We ran DFT (r2SCAN) on trigonal Ir2 Sc3 in P-3m1, trigonal and found that its ΔHf is -0.93 eV atom⁻¹.
We ran r2SCAN+rVV10 on CaLaSeS in R3m and found that its La 5d electron count per atom (filled states) is 2.1, its La 4f electron count per atom (filled states) is 0.2, its occupied La 4f band centre relative to EF is -2.98 eV, its Se 4p electron count per atom (filled states) is 4.9, its occupied Se 4p band centre relative to EF is -4.17 eV and its S 3p electron count per atom (filled states) is 4.9.
When Pt2RhGa in Fmmm is calculated with DFT (r2SCAN), the interband imaginary permittivity ε″ at 3 eV is 15 and the interband imaginary permittivity ε″ at 5 eV is 7.3.
When PbErCuS3 in Cmcm is calculated with DFT (r2SCAN), the effective mass of electrons along the crystallographic a axis is 0.45 m_0, the electron effective mass along [010] is 0.59 m_0 and the electron effective mass along c is 1.2 m_0.
We ran hybrid DFT (HSE06) on the (-113) triclinic C26H22Bi2Br6S4 surface in P-1, triclinic (top layer Br (out of H4Br), then H, H2S, 4 H (out of H4Br) and 2 C, from the bulk band edges) and found that its surface electron affinity χ is 3.40 eV.
We ran r2SCAN+rVV10 on gamma-indium(III) selenide and found that its shortest In–Se bond length is 2.57 Å.
When monoclinic ordered KTe0.5S1.5 in P2_1/c, monoclinic is calculated with r2SCAN+rVV10, the C44 is 15.4 GPa, the C55 is 7.0 GPa, the C66 is 5.6 GPa, the C15 is -1.6 GPa, the C25 is -1.9 GPa and the C35 is -2.3 GPa.
When monoclinic Ca3 F1 N3 Si1 in C2/c, monoclinic is calculated with DFT (r2SCAN), the EFG Vzz (Si) is 1.78 ×10²¹ V/m², the EFG asymmetry parameter η at the Si site is 0.35, the EFG Vzz (F) is -1.30 ×10²¹ V/m² and the EFG asymmetry parameter η at the F site is 0.26.
When Ba3SiS4O in R3m (at 1.5 GPa) is calculated with r2SCAN+SOC, the mean atomic volume is 27.1 Å^3/atom.
We ran r2SCAN+SOC on orthorhombic Nb2 Ta1 Ti1 in Pmmm, orthorhombic and found that its DOS within ~0.2 eV of EF is 1.548 states/eV per atom and its Fermi-surface average of vF is 3.996 10⁵ m/s.
Experimentally, LaNiC2 (Amm2) has a band gap of 0 eV (a metal, no gap). We ran DFT-PBEsol on LaNiC2 in Amm2 and found that its calculated band gap is 0.00 eV.
We ran DFT (r2SCAN) on rhombohedral Ir1 K1 Se2 in R-3m, rhombohedral (using the KIrS2 cell parameters) and found that its compression modulus is 115 GPa.
When unstrained HfO2 (P21/c) is measured, the volume is 11.53 Å³/atom (diffraction). We ran MS-PBEl on orthorhombic hafnium oxide (HfO2) in Pbcn, orthorhombic (-1.5% [001] uniaxial strain) and found that its mean atomic volume is 12.2 Å^3/atom.
When K3RuCl2F6 in P-3m1 is calculated with r2SCAN shifted to the HSE06 gap, the calculated offset of the absorption onset above the band gap is 0.01 eV, the direct-transition absorption onset at α = 10 × 10⁴ cm⁻¹ is 2.19 eV, the direct absorption coefficient at 589 nm is 4.3 per μm and the maximum theoretical PV efficiency for a 0.5-micrometer-thick absorber (direct absorption only) is 14.1 %.
We ran r2SCAN+rVV10 on Ir(001) on ThO2(110) (fluorite structure) (remark: this method failed a lab check: a work of adhesion's change between two substrates) and found that its W_sep is 1.66 J/m², its work of adhesion (limited to the metal's work of cohesion) is 1.66 J/m² and its contact angle is 122 degrees.
When orthorhombic Au3 Ni5 in Cmmm, orthorhombic is calculated with DFT (r2SCAN), the average Bader charge of Ni is 0.26 e and the average Bader charge of Au is -0.43 e.
When hexagonal Mo1 Ru7 in P-6m2, hexagonal is calculated with PBEsol+DMFT at 600 K with a fixed double counting, the DMFT magnetic-ion character of the band-edge states (lesser of the two edge values, 0 if there is no gap or a broad band defines it) is 0.00 %.
We ran DFT (r2SCAN) on Ba4MgAg3 in Pmm2 and found that its plasma frequency ωp is 2.83 eV, its root-mean-square Fermi velocity is 4.05 ×10⁵ m/s, its product of resistivity and mean free path is 26.8 ×10⁻¹⁶ Ω m², its minimum plasma frequency is 1.91 eV, its ħω_p (max) is 3.51 eV and its ρλ along the most favorable axis is 18.3 ×10⁻¹⁶ Ω m².
We ran r2SCAN+rVV10 on monoclinic As1 Ir1 S4 in C2/m, monoclinic (300 K) and found that its 50% quantile of the κL-weighted phonon frequency distribution is 69 1/cm and its 90% quantile of the κL-weighted phonon frequency distribution is 156 1/cm.
When tetragonal Fe1 O6 Ta1 Zr1 in P4_2nm, tetragonal is calculated with r2SCAN+U, the maximum atomic magnetic moment μ_max is 4.05 μ_B, the spontaneous magnetization is 0.00 T and the min(E_non-FM) − EFM is -6 meV per magnetic atom.
We ran HSE06 with spin–orbit coupling on orthorhombic Cu2 Se4 Si1 Sr1 in I222, orthorhombic and found that its thermopower S (undoped, T = 600 K) is -45 μV K⁻¹ and its thermopower S (undoped, T = 900 K) is -33 μV K⁻¹.
We ran DFT (LDA) on tetragonal Ba1 La5 Se8 in I-4, tetragonal and found that its DOS within ~0.4 eV of EF is 0.696 states/eV per atom.
When ZnSe (F-43m) is measured, the band gap is 2.58 eV (sphalerite, at Γ). When zinc selenide (ZnSe) is calculated with DFT (LDA), the calculated band gap is 1.04 eV.
When monoclinic NaInCr2O8·2H2O in C2/m, monoclinic is calculated with DFT (r2SCAN), the hole effective mass along the b axis is 1.8 m_0, the effective mass of holes at 7° to the ab-plane normal is 3.1 m_0 and the valence-band hole effective mass at an angle of 7° to a is 16 m_0.